* olivine-type cadmium orthogermanate (Pnma, orthorhombic): G0W0@r2SCAN calculated G₀W₀ quasiparticle band gap 3.25 eV; vs experiment: band gap 3.15 eV (powder, photoelectrolysis spectra)